First-principles data

When monoclinic K$_{2}$Ba$_{3}$Br$_{8}$ in C2 (no spin) is calculated with r²SCAN, the formation enthalpy is -2.33 eV per atom.
We ran rev-vdW-DF2 on monoclinic ordered Sn$_{0.5}$Ge$_{0.5}$Se$_{0.25}$S$_{0.25}$Te$_{0.5}$ in Pm and found that its formation enthalpy is -0.27 eV per atom.
We ran WC on Sr2ScNbO6 in C2/m (remark: doubtful: it includes the strain energy of another functional's geometry) and found that its formation enthalpy is -3.23 eV per atom.
When monoclinic CrCoP$_{2}$ in P2$_{1}$/m is calculated with r²SCAN, the formation enthalpy is -0.49 eV per atom.
In experiments on YPd3 (Pm-3m), the formation enthalpy is -316 kJ/mol (direct synthesis calorimetry). When AuCu3-type YPd$_{3}$ is calculated with PET-OMat (a learned potential that was trained on PBE), at its own relaxed structure and not DFT's, the formation enthalpy is -0.87 eV per atom.
We ran r²SCAN on a random solid solution of Pb$_{0.244}$Zn$_{0.756}$S in F$\bar{4}$3m (remark: The cell didn't keep the structure that is given, since its atoms moved up to 1.6 Å from their sites and it was strained by 4%, so its values are those of a distorted form) and found that its formation enthalpy is -0.79 eV per atom.
In experiments on ThN (Fm-3m), the formation enthalpy is -93.5 kcal/mol (single crystal, 298 K). When CsCl-type ThN is calculated with r²SCAN, the formation enthalpy is -0.94 eV per atom.
When AuSbF2 in Cmcm is calculated with r2SCAN+rVV10, the formation enthalpy is -1.44 eV per atom.
We ran r2SCAN+rVV10 on cubic Co$_{2}$CrGe in Fm$\bar{3}$m and found that its formation enthalpy is -0.12 eV per atom.
We ran r²SCAN on trigonal BiTe$_{4}$I in P3m1 and found that its formation enthalpy is -0.16 eV per atom.
We ran r²SCAN on monoclinic NaGdSiS$_{4}$ in P2$_{1}$ and found that its formation enthalpy is -1.55 eV per atom.
We ran HSE on hexagonal Y$_{3}$Au$_{2}$CuAl$_{3}$ in P$\bar{6}$2m (remark: doubtful: it includes the strain energy of another functional's geometry) and found that its formation enthalpy is -0.76 eV per atom.
We ran RPA@r2SCAN on tetragonal Zr$_{2}$MoAu in P4/mmm and found that its formation enthalpy is -0.32 eV per atom.
When tetragonal TaPt$_{6}$Sn in P4/mmm is calculated with TM, the formation enthalpy is -0.56 eV per atom.
When orthorhombic SrTiNb$_{2}$N$_{5}$ in Cmcm is calculated with r2SCAN+rVV10, the formation enthalpy is -1.43 eV per atom.
We ran r2SCAN+rVV10 on ScBi3As4 in P3m1 and found that its formation enthalpy is -0.39 eV per atom.